{"compound": "Cs2PtBr2F4", "space_group": "I4/mmm", "method": "r2SCAN+rVV10", "distance to the convex hull [meV/atom]": 37, "cohesive energy (E_coh) [eV/atom]": 3.58, "ρ_calc [g/cm^3]": 5.54, "formation energy E_f calculated with spin–orbit coupling (SOC) [eV/atom]": -2.013}
{"compound": "La2 O1 Sc2", "space_group": "P4/mmm", "method": "r2SCAN", "remark": "metallic, and in good metals electrons carry most of the heat", "bulk-to-shear modulus ratio": 1.34, "P-wave velocity V_P [km s⁻¹]": 4.81, "sound velocity v_T (shear mode) [km s⁻¹]": 2.95, "average elastic wave velocity v_m [km s⁻¹]": 3.25, "θ_D [K]": 335, "minimum lattice thermal conductivity κ_min [W m⁻¹ K⁻¹]": 0.71}
{"compound": "Ag1 Cr2 O8 Sc1", "space_group": "I-4m2", "system": "at 8 GPa", "method": "HSE06", "lattice parameter a [Å]": 6.852, "c [Å]": 5.990, "ρ_calc [g/cm^3]": 4.544, "average nearest-neighbour interatomic distance [Å]": 1.722, "distance from chromium to the closest atom in its first coordination shell [Å]": 1.627, "maximum first-shell Cr–neighbour separation r_max [Å]": 1.628}
{"compound": "Bi1 Mg2 Pd4 Sn1", "space_group": "R-3m", "method": "r2SCAN", "plasma frequency [eV]": 5.90, "√⟨v_F²⟩ [×10⁵ m/s]": 8.53, "ρ_0 × λ [×10⁻¹⁶ Ω m²]": 12.2, "lowest free-carrier plasma energy [eV]": 5.89, "maximum Drude plasma frequency [eV]": 5.90, "resistivity–mean free path product along the best axis [×10⁻¹⁶ Ω m²]": 12.1}
{"compound": "Al1 Cr2 In1 Se6", "space_group": "Cm", "system": "spins alternating (001) planes", "method": "LDA", "remark": "doubtful: it includes the strain energy of another functional's geometry", "energy referenced to the state obtained from a ferromagnetic (FM) initial guess [meV per Cr atom]": 0.97}
{"compound": "dicobalt boride (Co2B)", "space_group": "Fddd", "system": "(111) facet, terminated by Co over 2 Co", "method": "r2SCAN", "work function [eV]": 4.32}
{"compound": "Ag1 Cu3 Pt1", "space_group": "Cm", "method": "r2SCAN+rVV10", "atomic volume [Å³/atom]": 13.4}
{"compound": "chalcopyrite zinc tin diarsenide", "method": "r2SCAN + spin-orbit coupling", "remark": "The undoped crystal's own electrons and holes change the coefficient by 10 μV/K or more up to 10¹⁸ per cm³ at 600 K and up to 10¹⁹ at 900 K, and the second set's often at heavier doping and lower temperature too. Those values, of which some even have their sign reversed, hang on the gap, and on giving electrons and holes the same relaxation time. r2SCAN usually makes a gap too narrow. HSE06 gives these bands a gap of 0.71 eV", "σ/τ at zero doping and T = 300 K [×10¹⁸ per Ω m s]": 0.0036, "σ/τ at zero doping and T = 600 K [×10¹⁸ per Ω m s]": 0.15, "σ/τ at zero doping and T = 900 K [×10¹⁸ per Ω m s]": 0.62}
{"compound": "Ge1 Ir6 Zn5", "space_group": "Cmmm", "method": "r2SCAN", "density of states at the Fermi energy including spin-orbit interaction [per eV per atom]": 0.35}
{"compound": "WPtCu", "space_group": "P4/nmm", "method": "r2SCAN", "single-crystal elastic constant C11 [GPa]": 458, "single-crystal elastic constant C12 [GPa]": 134, "single-crystal elastic constant C13 [GPa]": 178, "single-crystal elastic constant C33 [GPa]": 304, "single-crystal elastic constant C44 [GPa]": 107, "single-crystal elastic constant C66 [GPa]": 55.6}
{"compound": "MgAs2", "space_group": "I4122", "system": "Se on As's site", "method": "r2SCAN with HSE06 band edges", "full width at half maximum of the emission band at 300 K for hole capture at charge 0 [eV]": 0.40}
{"compound": "Ag1 Ga3 Zn1", "space_group": "Cmcm", "method": "r2SCAN", "shortest Zn–Ga distance [Å]": 2.60, "shortest Ag–Ga distance [Å]": 2.74}
{"compound": "Ba2 Se5 Sn1 Zn1", "space_group": "Cmc21", "method": "r2SCAN+rVV10 shifted to the HSE06 gap", "calculated offset of the absorption onset above the band gap [eV]": 0.08, "photon energy at which the direct absorption coefficient reaches 10 μm⁻¹ [eV]": 2.42, "absorption coefficient at 589 nm from direct transitions [per μm]": 7.1, "ideal solar cell efficiency for a 0.5 μm thick absorber with direct absorption only [%]": 20.6}
{"compound": "In2CrF8", "space_group": "C2/m", "method": "r2SCAN+U", "distance to the convex hull [meV/atom]": 61, "ρ_calc [g/cm^3]": 4.90}
{"compound": "In5 Sc4 Zr1", "space_group": "P4/mmm", "method": "r2SCAN", "worst-axis ρ_0λ [×10⁻¹⁶ Ω m²]": 69.2}
{"compound": "Na2Tm2B2TeO10", "space_group": "P21/c", "method": "HSE06", "remark": "4f levels left out", "calculated band gap [eV]": 5.08}
{"compound": "terbium monobismuthide (TbBi)", "space_group": "Fm-3m", "method": "r2SCAN + spin-orbit coupling", "remark": "The undoped crystal's own electrons and holes change the coefficient by 10 μV/K or more up to 10²¹ per cm³ at 300 K, up to 10²¹ at 600 K and up to 10²¹ at 900 K, and the second set's often at heavier doping and lower temperature too. Those values, of which some even have their sign reversed, hang on the overlap, and on giving electrons and holes the same relaxation time. r2SCAN can close a real gap. In the DFT code and without spin-orbit coupling, HSE06 gives these bands no gap", "thermoelectric power of the undoped crystal at 300 K [uV/K]": -7, "thermoelectric power of the undoped crystal at 600 K [uV/K]": -13, "thermoelectric power of the undoped crystal at 900 K [uV/K]": -18}
{"compound": "Ga1 O2 Pt1", "space_group": "P63/mmc", "method": "G₀W₀@r2SCAN", "G0W0 electron lifetime at 2 eV [fs]": 14.1, "G₀W₀ IMFP for 2 eV electrons [nm]": 8.0, "G₀W₀ IMFP for 5 eV electrons [nm]": 2.2, "τ_h at 2 eV (G₀W₀) [fs]": 2.7, "inelastic mean free path (IMFP) of 2 eV holes from G₀W₀ [nm]": 1.2}
{"compound": "Au1 Bi1 Ca1", "space_group": "P63/mmc", "measured": "Au1 Bi1 Ca1 (F-43m): volume = 26.80 Å³/atom (diffraction)", "method": "r2SCAN+SOC", "atomic volume [Å³/atom]": 27.2}
{"compound": "Ba1 Ga2 Se2 Te2", "space_group": "Cccm", "method": "PBEsol", "lowest zone-center optical phonon frequency (negative if imaginary) [cm⁻¹]": 25.30}
{"compound": "NbV2Ir", "space_group": "P42/mmc", "method": "r2SCAN", "unscreened Drude plasma energy [eV]": 3.94, "lowest of the three principal unscreened plasma energies [eV]": 3.84, "lowest plasmon energy [eV]": 16.56, "plasmonic quality factor −ε_1/ε_2 at 633 nm": 0.12, "fraction of incident sunlight absorbed by an opaque specimen [%]": 34, "daylight transmittance of a 10 nm film [%]": 11}
{"compound": "La2 O9 Ti3", "space_group": "P21", "method": "r2SCAN shifted to the HSE06 gap", "refractive index along a* (λ = 589 nm)": 2.02, "refractive index for 589 nm light polarised parallel to the b-axis": 2.09, "c-axis refractive index at 589 nm": 2.12}
{"compound": "monoclinic zirconium(IV) oxide", "space_group": "P21/c", "system": "Ga_Zr–C_O center", "method": "PBE0", "remark": "the host may rearrange around C_O–Ga_Zr(+5); C_O–Ga_Zr(+5) may not be converged", "(5+/3+) transition level above the valence band [eV]": 2.58}
{"compound": "monolayer PtTeSe stacked on monolayer MoSSe", "method": "r2SCAN+rVV10 with HSE06 band edges", "conduction-band offset (PtTeSe minus MoSSe) [eV]": -0.804}
{"compound": "Nd2 O6 Rb3 Y1", "space_group": "C2/m", "method": "r2SCAN", "heat of formation [eV/atom]": -2.84}
{"compound": "Ba1 Cu1 Se2", "system": "thin film exposing the (001) face, about 9 Å thick (on the ordered crystal's own axes), with Te for the outermost Se", "method": "rev-vdW-DF2", "N(E) within ~0.2 eV of E_F [states/eV per atom]": 0.358}
{"compound": "ScInHfS5", "space_group": "I41/amd", "method": "r2SCAN+rVV10", "atomic volume [Å³/atom]": 23.1}
{"compound": "Fe1 Li8 O6", "space_group": "P-1", "method": "HSE06", "calculated direct gap E_g^dir [eV]": 2.20}
{"compound": "H1 Li1 O6 P2", "space_group": "C2/c", "method": "r2SCAN", "magnitude of e²qQ/h at the H site [MHz]": 0.042, "highest pure quadrupole resonance frequency of hydrogen [MHz]": 0.034, "P-site V_zz [×10²¹ V/m²]": -7.77, "EFG asymmetry parameter η at the P site": 0.54}
{"compound": "Ba4 O12 Ti3 Zr1", "space_group": "R-3m", "system": "conduction-band electrons", "method": "r2SCAN + spin-orbit coupling", "peak relaxation-time-normalized power factor at 300 K with S at least 100 μV K⁻¹ in absolute value [×10¹⁰ W/(m K² s)]": 3.4}
{"compound": "divanadium pentoxide (V2O5)", "space_group": "Cc", "system": "Li_i", "method": "r2SCAN with HSE06 band edges", "remark": "further charges may be stable", "full width at half maximum of the emission band at 300 K for hole capture at charge 0 [eV]": 0.58}
{"compound": "Ag1 Cs2 F6 Pb1", "space_group": "Fm-3m", "method": "r2SCAN", "reflectance trough wavelength [nm]": 560, "reflectivity at the dip wavelength [%]": 0.0}